Q: What does HSE06 give for the titanium selenide Ti2Se3 in R-3c (biaxial ε∥ = +0.5%, (0001) plane)?
A: The average volume per atom is 21.0 Å³/atom.

Task: estimate the HSE06+BSE result for CaS2C2O6H6 in R-3 (in the CaS2C2O6F6 lattice).
Answer: exciton binding energy (lowest direct state) 1.468 eV and refractive index at 589 nm including excitonic effects 1.526

Task: estimate the PET-OMAD-S+D3(BJ) (machine-learned potential) result for monoclinic tetrathiafulvalene (C6H4S4) (biaxial ε∥ = +0.5%, (001) plane).
Answer: average volume per atom 12.4 Å³/atom
In the lab, unstrained C6H4S4 (P21/c) shows a volume of 14.38 Å³/atom (290 K, diffraction).

Q: What does r2SCAN+rVV10 give for the 119Sn Mössbauer spectrum of Sn2ICl3 in C2/m?
A: The mean isomer shift δ with respect to CaSnO3 or SnO2 is 3.96 mm/s.

Q: What does r2SCAN+U give for NaSmCoWO6 in P21?
A: The elastic shear modulus is 63.8 GPa, the E-modulus is 167 GPa, the Poisson ratio (ν) is 0.31, the theoretical density is 7.24 g/cm³, the bulk modulus B is 143 GPa and the universal anisotropy index A^U is 0.04.

Task: estimate the PBEsol result for the bismuth titanium oxide Bi4Ti3O12 in I-43d.
Answer: average volume per atom 16.2 Å³/atom
Experiment gives Bi4Ti3O12 (Fmmm) a volume of 12.97 Å³/atom (diffraction).

Task: estimate the r2SCAN+rVV10 result for SnP2O6F2 in P-3 (300 K).
Answer: κL 4.7 W m-1 K-1, lattice contribution to thermal conductivity in the isotopically pure limit 4.8 W m-1 K-1, lattice thermal conductivity at a grain size of 100 nm 3.3 W m-1 K-1, lattice thermal diffusivity 2.3 mm²/s, volumetric specific heat at constant volume 2.05 MJ/(m³ K) and heat-capacity-weighted anharmonic phonon linewidth as a percentage of frequency 2.2

Task: estimate the r2SCAN result for Ga2Cu2SeS3 in C2.
Answer: calculated energy band gap 1.05 eV
In experiments on CuGaS1.5Se0.5 (alloy, I-42d), the optical gap is 2.14 eV (absorption).